Formula	Space group	Case	expt.	Theory	Result
BiTl2RbBr6	R3	-	-	r2SCAN+rVV10	field gradient Vzz (Rb) 3.27 ×10²¹ V/m²; field gradient's asymmetry (Rb) 0.00; quadrupole coupling size (Rb) 10.6 MHz; highest NQR line (Rb) 5.28 MHz; field gradient Vzz (Bi) -0.081 ×10²¹ V/m²; field gradient's asymmetry (Bi) 0.00
RbFr3Se2	P-4m2	-	-	r2SCAN+rVV10	mean Bader basin volume (Fr) 45.9 Å³; mean Bader basin volume (Rb) 32.3 Å³; mean Bader basin volume (Se) 50.8 Å³
NbTaLi2O4	P-6m2	at a temperature of 600 K	-	r2SCAN	cubic forces at classical thermal displacements percent of harmonic 16; four phonon percent of heat carrying phonons scattering 20; tunnelling percent of conductivity 3
TlSrAcBr6	P-31c	-	-	r2SCAN+rVV10	mean Bader charge (Tl) 0.73 e; mean Bader charge (Sr) 1.59 e; mean Bader charge (Ac) 2.17 e; mean Bader charge (Br) -0.75 e
BeZnSe2	Pmc21	-	-	r2SCAN	lowest optical phonon at the zone centre (negative if imaginary) 63.96 cm⁻¹; mean lattice thermal conductivity at 300 K 18.43 W/(m K); mean lattice thermal conductivity at 300 K with a single isotope of each element 19.97 W/(m K)
WN	Pm-3m	-	-	r2SCAN	interband ε2 (0.5 eV) 0.80; interband ε2 (0.75 eV) 0.94; interband ε2 (1 eV) 7.1; interband ε2 (1.25 eV) 8.5; interband ε2 (1.5 eV) 12; interband ε2 (2 eV) 16
Zn2SiO4 phase III	-	-	Zn2SiO4 (R-3): volume 12.42 Å³/atom (diffraction)	HSE06	volume 12.6 Å³/atom
BiPb2NaCl8	P2/m	-	-	HSE06	calculated band gap 3.84 eV